First-principles data

MnScGaS4 (Pnma)
functional: DFT (r2SCAN)
highest phonon frequency: 416 cm-1
highest longitudinal phonon frequency at gamma: 416 cm-1
mean phonon frequency: 211 cm-1
Debye temperature of the mean phonon frequency: 405 K
widest phonon gap: 10 cm-1
zero point energy: 39.2 meV/atom

MgMnScS4 (C2/c)
functional: DFT (r2SCAN)
nearest neighbours (Mn–S): 2.38 Å
nearest neighbours (Mg–S): 2.44 Å
nearest neighbours (Sc–S): 2.55 Å

SrZnNiF6 (P-31c), 300 K
functional: r2SCAN+U
frequency below which heat is carried in 100 nm grains (50%): 59 cm-1
frequency below which heat is carried in 100 nm grains (90%): 148 cm-1

BaSrTi2N4 (P4mm)
functional: DFT (r2SCAN)
rms displacement at 298 K (N, c): 0.091 Å
rms displacement at 298 K (N, perpendicular to c): 0.081 Å

PdNiGa (P4/nmm), Ag_{Pd}, 1 of 8 replaced
functional: hybrid DFT (HSE06)
substitution energy: 0.94 eV

MgZn5 (P6/mmm)
functional: DFT (r2SCAN)
interband ε2 (3 eV): 15
interband ε2 (5 eV): 2.2

CO2 (R-3m)
functional: DD-PBE0
calculated smallest direct gap: 12.79 eV

BiO2 (C2/c)
functional: r2SCAN+U+rVV10
bulk modulus: 93 GPa

Ta2Mn3Ge (R-3m), V_{Ge}^0, 24 atoms/cell
functional: DFT (r2SCAN)
density of states within about 0.4 eV of the Fermi level: 0.820 states/eV per atom
spin polarisation near the Fermi level: -2.88 %
net spin moment of the cell: 20.61 μB
largest spin moment on one atom: 2.494 μB

Ti4SiC2 (Cmcm), (130) surface
functional: DFT (r2SCAN)
work function: 4.15 eV

HfMn2Si2 (I4/mmm)
functional: DFT (r2SCAN)
reflectance (450 nm): 45 %
reflectance (550 nm): 51 %
reflectance (633 nm): 52 %
reflectance (650 nm): 51 %

Ba3MgSb2O9 (P-3m1)
functional: DFT (r2SCAN)
electrons per atom (filled shells, O 2p): 5.2
band centre from the valence band top (filled shells, O 2p): -1.88 eV

Ba4GaTaO8 (Cmmm), 300 K
functional: DFT (r2SCAN)
median free path (heat carriers): 32 nm
median speed (heat carriers): 2.4 km/s
median lifetime (heat carriers): 12 ps

MgAs2O6 (P-31m)
functional: vdW-DF2
volume: 10.8 Å³ per atom

Pd2CuSn2 (P-3m1), on the lattice of Pd2AgSn2
functional: PET-OMat-S (machine-learned potential)
lowest optical phonon at the zone centre (negative if imaginary): 49.66 cm⁻¹

ZrPt2Si3 (I4/mmm)
functional: MACE-MPA-0 (machine-learned potential)
volume: 16.6 Å³ per atom

Fr2K4Fe2O5 (C2/m)
functional: r2SCAN+U
formation energy: -1.47 eV per atom

Hf3Ni3As4 (I-43d)
functional: DFT (r2SCAN)
rms displacement along one axis at 0 K (Hf): 0.032 Å
rms displacement along one axis at 0 K (Ni): 0.039 Å
rms displacement along one axis at 0 K (As): 0.037 Å

BaN2 (C2/c)
functional: SevenNet-0 (machine-learned potential)
volume: 19.3 Å³ per atom
expt.: volume 18.37 Å³/atom (295 K, diffraction)

RbAsF4 (P2_1)
functional: DFT (r2SCAN)
mean Bader charge (Rb): 0.93 e
mean Bader charge (As): 2.04 e
mean Bader charge (F): -0.74 e

(100)-oriented SrEr2S4 surface (Pnma), Sr-terminated, with S beneath, from the bulk band edges
functional: DFT (r2SCAN)
remark: 4f levels left out
surface electron affinity: 2.66 eV

YInBi (I4/mmm)
functional: r2SCAN+rVV10
mean interband ε2 from 800 to 2500 nm: 33

P42/mnm IrO2(100) on Pm-3m SrTiO3(110)
functional: r2SCAN+rVV10
shortest distance across: 1.84 Å
interface dipole: 1.39 eV

Sc4TiCu5 (P4/mmm)
functional: DFT (r2SCAN)
shear modulus: 43.1 GPa
Young's modulus: 113 GPa
Poisson ratio: 0.32
density: 5.52 g/cm³
hydrostatic bulk modulus: 102 GPa
universal anisotropy index: 0.27

tetragonal CuRh2O4
functional: hybrid DFT (HSE06)
net magnetic moment: 0.00 μB per atom

a-Al0.5Si0.5O0.751N0.666
functional: r2SCAN with HSE06's shift
remark: a learned potential made the glass
calculated Tauc gap: 5.221 eV
refractive index at 633 nm: 1.826

spinel MgSc2Te4
functional: r2SCAN+rVV10 shifted to the HSE06 gap
direct absorption at 589 nm: 3.0 per μm
efficiency of an ideal solar cell 0.5 μm thick by direct absorption: 18.3 %

Ag5Ta3F20 (Cmm2), (112) surface
functional: DFT (r2SCAN)
remark: perhaps lowered by a distortion
surface energy: 0.16 J/m²

alpha-V2O5 (Pmmn), Si_{V}
functional: hybrid DFT (HSE06)
transition level above valence band (+2/+1): 1.29 eV
transition level below conduction band (+2/+1): 1.97 eV
transition level above valence band (+1/0): 1.80 eV
transition level below conduction band (+1/0): 1.47 eV
transition level above valence band (0/-1): 2.10 eV
transition level below conduction band (0/-1): 1.16 eV

VNiPt4 (C2/m)
functional: DFT (r2SCAN)
mean Bader basin volume (V): 9.0 Å³
mean Bader basin volume (Ni): 10.3 Å³
mean Bader basin volume (Pt): 16.5 Å³

Ca2Cu3AuSn4 (P-4m2)
functional: DFT (r2SCAN)
interband ε2 (3 eV): 12
interband ε2 (5 eV): 5.7

Co4N (Pm-3m)
functional: TM
formation energy: 0.07 eV per atom